Calculated properties

hexagonal CuYP(112̄0) surface (P6̄m2), 7.8-Å-thick slab by HSE06 -> computed energy band gap 0.00 eV
cubic GaCoRuZr (F4̄3m) by r²SCAN -> computed energy band gap 0.00 eV
orthorhombic CoZrH₃ (Cmcm) by HSE06 -> computed energy band gap 0.00 eV
orthorhombic Sn₂Ge₃SeTe₄ (Imm2) by HSE06 -> computed energy band gap 0.20 eV
tetragonal Ag₂BaO₂ (I4₁/amd) by HSE06 -> computed energy band gap 3.08 eV
monoclinic Ni₃Mg₂O₈ (C2/m) by r²SCAN -> computed energy band gap 1.08 eV
monoclinic TeSe₂ (P2₁) by HSE06 -> computed energy band gap 1.36 eV
monoclinic Mn₂TiS₆ (C2/m) by HSE06 (remark: doubtful: the k-points may have missed a band edge, or a crossing of bands) -> computed energy band gap 0.62 eV
Nb2Sn3 (Cmce), (001) surface, 7.1 Å film by HSE06 -> computed energy band gap 0.00 eV
monoclinic CdSbO₂I (P2₁/m) by LDA -> computed energy band gap 1.49 eV
TlHf₂C MAX phase, +3% [0001] uniaxial strain by r²SCAN -> computed energy band gap 0.00 eV
monoclinic Al₂Si₂O₇ (C2/c) by GW (G0W0 from r2SCAN) -> computed energy band gap 8.88 eV
monoclinic GeH₃BCl₅AsSi (P2₁/m), at p = 1 GPa by HSE06+D3(BJ) -> computed energy band gap 3.55 eV
spinel Sn₃N₄ (Fd3̄m) by BLYP -> computed energy band gap 0.00 eV [experiment: band gap = 1.55 eV (γ, spinel)]
rhombohedral Pt₃Mg₃Ge (R3̄m) by AM05 -> computed energy band gap 0.00 eV
ZnHg3Se4 (I-42m) by r2SCANh+SOC (remark: doubtful: the k-mesh, or the interpolation on it, may be too coarse) -> computed energy band gap 0.25 eV
trigonal AuPtAg₄ (P3̄m1), 3/3 superlattice by SCAN+rVV10 -> computed energy band gap 0.00 eV
cristobalite-type BPO4 (I-4) by HSE06 -> computed energy band gap 9.52 eV
Mg9CdIn2 (P-3m1) by HISS -> computed energy band gap 0.00 eV
trigonal HgGeAsBr (P3m1) by r2SCAN+rVV10 -> computed energy band gap 1.39 eV
K2MgCrF6 (I4/mmm) by HSE06 -> computed energy band gap 4.26 eV
tetragonal CuSrSF (P4/nmm) by HSE06 -> computed energy band gap 2.88 eV [experiment: band gap = 3.1 eV]
monoclinic C₈H₃BrO₄Zn (P2₁/c) by HSE06 -> computed energy band gap 4.20 eV
FrTl2In (P21/m) by HSE06 -> computed energy band gap 0.00 eV
orthorhombic AgNa₂Cl₃ (Immm), +2% (001) biaxial strain by PBEsol+D3(BJ) -> computed energy band gap 2.42 eV
Pd4Ni2Si7Ge (Cm) by HSE06 -> computed energy band gap 0.00 eV
GaAl4B3Sb8 (Cm) by r2SCAN+D4 -> computed energy band gap 0.00 eV
orthorhombic InSc₂Te₄ (Cmcm) by HSE06 -> computed energy band gap 0.00 eV
tetragonal Al₂AgNaTe₄ (I4̄) by HSE06 -> computed energy band gap 2.43 eV
cubic AlBa₃O (Pm3̄m) by LDA -> computed energy band gap 0.00 eV
tetragonal Zn₂CaSSe₂ (I4̄m2) by HSE06 -> computed energy band gap 2.67 eV
tetragonal AlPS₄ (P4̄2c) by GW (G0W0 from r2SCAN) -> computed energy band gap 4.70 eV